Calculated properties

| crystal | symmetry | system | theory | remark | result | experiment |
|---|---|---|---|---|---|---|
| chalcopyrite AgGaSe2 | I-42d, No. 122 | - | HSE | - | calculated band gap 1.4 eV | band gap 1.83 eV (chalcopyrite, 300 K) |
| BP4Rh10 | R-3m, No. 166 | - | r²SCAN | - | plasma energy 5.50 eV; root mean square (RMS) electron velocity on the Fermi surface 6.43 ×10⁵ m/s; figure of merit ρ0λ 11.0 ×10⁻¹⁶ Ω m²; smallest principal plasma frequency 4.49 eV; largest intraband plasma frequency 5.94 eV; best-axis ρλ 9.35 ×10⁻¹⁶ Ω m² | - |
| AlMnNbRu | F-43m, No. 216 | - | r²SCAN | - | 4d-projected local density of states at the Fermi level per eV per niobium atom 0.44; 3d-projected local density of states at the Fermi level per eV per manganese atom 0.72; 4d-projected local density of states at the Fermi level per eV per ruthenium atom 0.41; 3p-projected local density of states at the Fermi level per eV per aluminum atom 0.16 | - |
| Ni2IBr3 | P-3m1 | - | r2SCAN+U+rVV10 | - | shortest Ni–Br bond length 2.57 angstrom; shortest Ni–I bond length 2.71 angstrom | - |
| DyPmRb2Se4 | P2/m, No. 10 | - | HSE | 4f levels left out | calculated direct gap Eg^dir 2.65 eV | - |
| C8H7Br3N2O3 | P-1 | - | r2SCAN+rVV10 | - | mean atomic volume 13 Å3/atom | volume 13.27 Å³/atom (273 K, diffraction) |
| Cu2KNbSe4 | Pm, No. 6 | Te dopant on a Se site (next to 1 Cu and 1 Nb), on 1 of 16 sublattice sites | HSE | - | a 5.750 angstrom; b 7.823 angstrom; lattice constant c 10.18 angstrom; average distance from the impurity site to the 2 nearest atoms 2.612 angstrom; volume change per atom 1.400 % | - |
| aravaipaite (Pb3AlF9·H2O) | P-1, No. 2 | - | r2SCAN shifted to the HSE06 gap | - | refractive index in the long-wavelength limit 1.71; ε∞ 2.93; n at 589 nm 1.74; long-wavelength birefringence 0.008; birefringence at 589 nm 0.009; Abbe value 44 | refractive index 1.69 (aravaipaite, single crystal, at 589 nm, middle principal value) |
| Ba5Pd2Bi | I4/mcm | - | r²SCAN | - | mean atomic volume 38 Å3/atom | - |
| BiGa2P | I-42d, No. 122 | temperature: 300, mass of: Ga, mass: 27.0 | Boltzmann equation in r2SCAN+rVV10, with Ga's mass set to 27 | - | r2SCAN Boltzmann-transport lattice thermal conductivity κ_lat at 300 K, averaged over x, y and z, with the mass of one element artificially changed 18.53 W/(m·K); largest principal value of the r2SCAN BTE lattice thermal conductivity tensor at 300 K with the mass of one element artificially altered 19.60 W/(m·K); smallest principal component of the lattice thermal conductivity tensor at 300 K from the Boltzmann transport equation with r²SCAN and a modified mass for one element 16.38 W/(m·K); κL,max/κL,min at 300 K (r²SCAN, BTE, mass of one element modified) 1.20; isotopically pure average lattice thermal conductivity at 300 K (r2SCAN, BTE, one element's mass changed) 18.59 W/(m·K); average phonon linewidth-to-frequency ratio at 300 K from the r2SCAN Boltzmann transport equation with the mass of one element modified 0.63 % | - |
| rhombohedral Ga2O3(10-11) on top of orthorhombic SrCaSi(100) | - | - | r2SCAN+rVV10 | - | ideal work of separation (W_sep) 2.31 J m⁻²; minimum interfacial distance 2.18 angstrom; interface dipole (ID) 2.83 eV | - |
| AsBa2GaO | P2_1/m, No. 11 | - | r2SCAN+rVV10 | - | E above hull 67 meV/atom; cohesive energy 4.36 eV/atom; theoretical density 5.38 g/cc | - |
| alpha-N4Si3 | - | temperature: 300 | r²SCAN | - | c-axis κ_lat at 300 K from first-principles Boltzmann transport (r²SCAN) 179.09 W/(m·K) | thermal conductivity 59 W/(m K) (300 K) |
| Bi2N2OSTh4 | C222, No. 21 | - | v2-sregTM | - | absorption edge at α = 10 μm⁻¹ 0.853 eV; spectral reflectance at 589 nm 41.66 %; n at 589 nm 4.126; optical constant k at λ = 589 nm 1.419; n at 193 nm 1.537; optical constant k at λ = 193 nm 1.660 | - |
| tetragonal CsAuBr3 perovskite | I4/mmm | holes | HSE06 with spin–orbit coupling | - | thermopower S with 1e+18 carriers/cm³ at 300 K 453 μV K⁻¹; thermopower S with 1e+19 carriers/cm³ at 300 K 260 μV K⁻¹; thermopower S with 1e+20 carriers/cm³ at 300 K 101 μV K⁻¹; thermopower S with 1e+21 carriers/cm³ at 300 K 27 μV K⁻¹ | - |
| Al4GaPt | P4/mmm, No. 123 | - | r²SCAN | - | c-axis resistivity–mean free path product 18.67 10⁻¹⁶ Ω m² | - |
| BaMgO6SrW | F-43m, No. 216 | element: O, hole: whole | r2SCAN, with a whole hole | - | first-inflection energy of the oxygen K absorption edge with a full 1s core hole 530.5 eV; full-core-hole first-peak position in O 1s XAS 531.0 eV; X-ray absorption cross section at the first maximum of the oxygen K edge in the full-core-hole approximation 0.706 Mb; energy of the strongest O K-edge peak (full core hole) 536.2 eV | - |
| CSiTi2 | P6_3/mmc, No. 194 | neutral C interstitial, calculated in a cell of 32 atoms | mTASK | - | N(E) within ~0.4 eV of EF 0.303 states/eV per atom | - |
| α-GeTe | R3m, No. 160 | H dopant on a Te site, in the growth limit that most favours this defect | r2SCAN+rVV10 with HSE06 band edges | - | defect formation energy at the valence band maximum (q = +1) 2.47 eV | - |
| Al4As4CdS | R3m, No. 160 | valence-band holes | r2SCAN with spin–orbit coupling | - | thermopower S with 1e+18 carriers/cm³ at 300 K 424 μV K⁻¹; thermopower S with 1e+19 carriers/cm³ at 300 K 232 μV K⁻¹; thermopower S with 1e+20 carriers/cm³ at 300 K 92 μV K⁻¹; thermopower S with 1e+21 carriers/cm³ at 300 K 40 μV K⁻¹ | - |
| Ca6PtP2 | P-62m | - | r2SCAN+rVV10 | - | CIELAB lightness 63; a* 5; CIE b* 6; C* value in CIELAB color space 8 | - |
| Pd6SbZn | P4/mmm, No. 123 | - | r²SCAN | - | Pd 4d electron count per atom (filled states) 9.4; occupied Pd 4d band center relative to the Fermi level -2.63 eV; Zn 3d electron count per atom (filled states) 10; occupied Zn 3d band center relative to the Fermi level -6.84 eV; Sb 5s electron count per atom (filled states) 1.6; occupied Sb 5s band center relative to the Fermi level -9.56 eV | - |
| Li4Mn3VS8 | R-3m | - | r²SCAN | - | on-site magnetic moment m_Mn 3.84 Bohr magnetons; on-site magnetic moment m_V 1.77 Bohr magnetons | - |
| Sc6GaAl | P4/mmm | - | r²SCAN | - | Sc 3d electron count per atom (filled states) 1.9; occupied Sc 3d band center relative to the Fermi level -1.11 eV; Ga 4s electron count per atom (filled states) 1.3; occupied Ga 4s band center relative to the Fermi level -6.38 eV; Ga 4p electron count per atom (filled states) 2.9; occupied Ga 4p band center relative to the Fermi level -1.90 eV | - |
| HfVW | Imma, No. 74 | - | r²SCAN | - | 44 component of the elastic stiffness tensor in Voigt notation 64.1 GPa; 55 component of the elastic stiffness tensor in Voigt notation 48.5 GPa; 66 component of the elastic stiffness tensor in Voigt notation 47.7 GPa | - |
| CoSi4 | I4/mmm, No. 139 | - | r²SCAN | - | Co 3d electron count per atom (filled states) 8.1; occupied Co 3d band center relative to the Fermi level -3.16 eV; Si 3p electron count per atom (filled states) 2.8; occupied Si 3p band center relative to the Fermi level -4.90 eV | - |
| Cd2S2SeTeZn2 | P-4, No. 81 | 2/2 superlattice | GGA-PBEsol | - | formation energy per atom -0.6 eV/atom | - |
| BFSe | P3m1, No. 156 | - | r2SCAN+rVV10 | - | ⟨V_Bader⟩(B) 4.7 Å3; ⟨V_Bader⟩(Se) 26.0 Å3; ⟨V_Bader⟩(F) 16.7 Å3 | - |
| AuKNaP | P2_1/m, No. 11 | - | HSE | - | calculated direct gap Eg^dir 1.36 eV; calculated band gap including spin-orbit coupling 1.02 eV; calculated minimum direct band gap with spin-orbit coupling 1.27 eV | - |
| Y2Ni2Se | R-3m | - | r²SCAN | - | bulk modulus K 92 GPa | - |
| CaCu6Si2 | P4/mmm, No. 123 | - | r²SCAN | - | 11 component of the elastic stiffness tensor in Voigt notation 211 GPa; 12 component of the elastic stiffness tensor in Voigt notation 32.1 GPa; 13 component of the elastic stiffness tensor in Voigt notation 98.5 GPa; 33 component of the elastic stiffness tensor in Voigt notation 193 GPa; 44 component of the elastic stiffness tensor in Voigt notation 80.2 GPa; 66 component of the elastic stiffness tensor in Voigt notation 22.4 GPa | - |
| Ba3O7Sr4 | Immm, No. 71 | uniaxial ε_[001] = -3.6%, ε⊥ = 0 | GGA-PBEsol | - | calculated band gap 2.2 eV | - |